According to r2SCAN+rVV10, CsTlNpTe3 (P2_1/m) has a cell volume per atom of 39.6 Å3/atom. According to r2SCAN, Ba3Co4Si16 (I4/mmm) has a cell volume per atom of 17.2 Å3/atom. At the r2SCAN+U level, Cs2Mn(AsO4)(CO3) (P2_1/m) shows a cell volume per atom of 19.1 Å3/atom. According to HSE06, ordered CdBe2S2.5Se0.5 (R3m) has a cell volume per atom of 18.1 Å3/atom. According to r2SCAN, SrMgSn (P6_3mc) has a cell volume per atom of 29.8 Å3/atom. Experimentally, SrMgSn (Pnma) has a volume of 29.35 Å³/atom (diffraction). According to MACE-MPA-0 (machine-learned potential), monoclinic BaBiO3 (C2/m) has a cell volume per atom of 17.2 Å3/atom. Experimentally, it has a volume of 16.51 Å³/atom (diffraction). At the optB86b-vdW level, CoPt3 (Pm-3m) shows a cell volume per atom of 14.4 Å3/atom. As measured, CoPt3 (Pm-3m) has a volume of 14.06 Å³/atom (diffraction). According to r2SCAN+rVV10, Sr3CaH4Br4 (P4mm) has a cell volume per atom of 20.6 Å3/atom. According to PET-MAD-S 1.6 (machine-learned potential), BaZrP2 (R-3m) has a cell volume per atom of 25.0 Å3/atom. According to r2SCAN, LiTlPu2S4 (Cmcm) has a cell volume per atom of 25.0 Å3/atom. At the r2SCAN+D3(BJ) level, C7H9NO2Se (P1) (-1.2% uniaxial strain along [001]) shows a cell volume per atom of 9.7 Å3/atom. According to r2SCAN, In4BP4Bi (Imm2) has a cell volume per atom of 24.6 Å3/atom. At the PBEsol level, LT-zirconium molybdate (+1% uniaxial strain along [001]) shows a cell volume per atom of 18.1 Å3/atom. In the lab, unstrained ZrMo2O8 (Pmn21) shows a volume of 17.87 Å³/atom (diffraction). According to PET-OMat-S (machine-learned potential), ZrCrN (P4/nmm) has a cell volume per atom of 12.3 Å3/atom. According to PET-OMat-S (machine-learned potential), TbRu2B2 (I4/mmm) (-1.5% uniaxial strain along [110]) has a cell volume per atom of 14.7 Å3/atom. According to r2SCAN+rVV10, GeSb4Se4 (P-3m1) has a cell volume per atom of 27.2 Å3/atom. At the r2SCAN+rVV10 level, CsPuH2Br8 (P-1) shows a cell volume per atom of 30.6 Å3/atom. At the HSE06 level, BaNi2Ge2O7 (I4/mmm) (remark: not the ground state) shows a cell volume per atom of 10.7 Å3/atom. At the HSE06 level, Mn6Fe3Co2Ni (Cm) shows a cell volume per atom of 10.0 Å3/atom. According to r2SCAN+rVV10, BeCd3S2Se2 (R3m) (+1% biaxial strain in the (10-10) plane) has a cell volume per atom of 24.0 Å3/atom. At the PBEsol level, LaCsSe2 (R-3m) shows a cell volume per atom of 34.9 Å3/atom. According to r2SCAN, BaSrHfSe4 (Pm) has a cell volume per atom of 32.5 Å3/atom. According to r2SCAN, ordered In0.5Al1.5NAs (Cm) (at 3 GPa) has a cell volume per atom of 16.5 Å3/atom. According to r2SCAN, TaRhIrPt (Pmmm) has a cell volume per atom of 14.9 Å3/atom.